First-principles data

Calculations on Cr2MnSnN [No. 123] with r²SCAN yield a mean Bader basin volume V_Bader of Cr of 11.6 Å^3, a mean Bader basin volume V_Bader of Mn of 11.6 Å^3, a mean Bader basin volume V_Bader of Sn of 24.1 Å^3 and a mean Bader basin volume V_Bader of N of 10.6 Å^3.
With HSE06, we obtain for CaCeGeO5 [No. 15] a theoretical direct gap E_g^dir of 4.25 eV, a theoretical fundamental gap including spin–orbit effects of 4.12 eV and a theoretical minimum direct band gap with spin-orbit coupling of 4.12 eV.
Calculations on Be2Si2As3P [No. 5] with HSE06 + spin-orbit coupling yield a Seebeck coefficient α at 900 K without doping of -16 μV/K.
Calculations on TaNb2MoCo2 [Fmm2] with r²SCAN yield a bare Drude plasma energy of 3.16 eV, a minimum unscreened plasma energy over polarizations of 3.00 eV, a ħω of the lowest plasmon of 20.68 eV, a −ε′/ε″ (633 nm) of 0.08, an α_s (opaque sample) of 36 % and a visible light transmittance of a 10 nm film of 14 %.
With r²SCAN+rVV10 with HSE06 band edges, we obtain for As on Ga's site in InGa3As4 [P-43m] (in the growth that favours it most) a formation energy ΔE_f with the Fermi level at the center of the bandgap of 1.42 eV.
With HSE06, we obtain for LiOsF6 [No. 148] a theoretical direct gap E_g^dir of 3.67 eV.
With r²SCAN with HSE06 band edges, we obtain for a Be atom occupying a B lattice site in Rb2SbB3O8 [No. 14] (4e site (0.1, 0.17, 0.71)) an emission FWHM at 300 K for electron capture in charge state 0 of 0.89 eV.
Calculations on LaCuO3 [No. 167] with r²SCAN+U yield a largest altermagnetic band splitting of 0.17 eV, an average altermagnetic spin splitting of 0.031 eV and an E(lowest non-altermagnetic order) − E(lowest altermagnetic order) of 130.1 meV per magnetic atom.
With r²SCAN with HSE06 band edges, we obtain for a Mn atom occupying a Ta lattice site in NaTa3O8 [No. 72] (Wyckoff position 8j (0.24, 0.26, 0)) a PL FWHM (300 K, hole capture, initial charge -2) of 0.63 eV.
With SCAN+rVV10, we obtain for bcc metallic silver a density of electronic states g(E) within roughly 0.2 eV on either side of the Fermi level of 0.270 states/eV per atom and a mean magnitude of the group velocity on the Fermi surface of 14.31 10⁵ m/s.
Calculations on KCu4S3 [No. 123] with r²SCAN yield a pressure coefficient dω/dp of the highest optical phonon of 5.6 cm-1/GPa, a Grüneisen parameter γ_i of the highest-wavenumber mode of 1.01, a minimum of −∂ln ω_i/∂ln V over modes with ω_i ≥ 50 cm-1 of 0.91 and an incompressibility of 52 GPa.
Calculations on a vacant Ag site in AgIr(SO4)2 [No. 12] with r²SCAN with HSE06 band edges (remark: further charges may be stable) yield an emission FWHM at 300 K for electron capture in charge state 0 of 0.59 eV.
With HSE06 with spin-orbit coupling, we obtain for K2LiBO3 [C2] a theoretical bandgap energy of 5.52 eV.
Calculations on Pm-3m ScRh3(110) on R-3m Bi2Te3(0001) with r²SCAN+rVV10 yield a shortest distance across the interface of 2.54 Å.
With r²SCAN, we obtain for CaYRh2In4 [No. 38] an elastic stiffness constant C44 of 23.1 GPa, an elastic stiffness constant C55 of 39.9 GPa and an elastic stiffness constant C66 of 64.8 GPa.
With r²SCAN with HSE06 band edges, we obtain for crystalline ScZrC2 on amorphous ZrO2 with 4.5 O/nm² between them (remark: a learned potential made the glass; doubtful) a barrier height Φ_Bp of 4.354 eV.
With r²SCAN with HSE06 band edges, we obtain for a vacant Se site in Ag2InBSe4 [No. 82] (under the most favorable growth conditions for the defect) (remark: further charges may be stable) a defect formation energy of the +2 charge state for E_F at the valence band edge of 0.89 eV and a defect formation energy of the 0 charge state for E_F at the valence band edge of 1.59 eV.
With r²SCAN, we obtain for gamma-manganese monoselenide an elastic stiffness constant C11 of 70.9 GPa, an elastic stiffness constant C12 of 42.6 GPa, an elastic stiffness constant C13 of 40.1 GPa, an elastic stiffness constant C33 of 82.6 GPa and an elastic stiffness constant C44 of 12.6 GPa.
With HSE06, we obtain for strontium pyrotantalate [No. 12] a theoretical bandgap energy of 6.13 eV. In the lab, Sr2Ta2O7 (Cmcm) shows a band gap of 4.6 eV (powder).
With r²SCAN, we obtain for Zn2Sc2O5 [No. 160] (remark: signs depend on the cell's orientation) an electronic contribution to the Pockels coefficient r22 of 0.89 pm/V, an electronic contribution to the Pockels coefficient r33 of 0.17 pm/V, an electronic contribution to the Pockels coefficient r51 of -0.04 pm/V and an electronic contribution to the Pockels coefficient r13 of -0.04 pm/V.
With r²SCAN, we obtain for Ta2Nb9 [No. 12] an interband imaginary permittivity ε″ at 3 eV of 19 and an interband imaginary permittivity ε″ at 5 eV of 24.
Calculations on FeOCl-type hafnium chloronitride with HSE06+D3(BJ) yield a theoretical min. direct gap of 3.261 eV. When HfNCl (R-3m) is measured, the smallest direct gap is 4.0 eV (powder, optical spectroscopy).
With r²SCAN, we obtain for Zr2TiGe2 [No. 127] a K_0 of 134 GPa.
Calculations on C9H13N4NdO9 [P-1] with HSE06 (remark: 4f levels left out) yield a theoretical bandgap energy of 3.99 eV.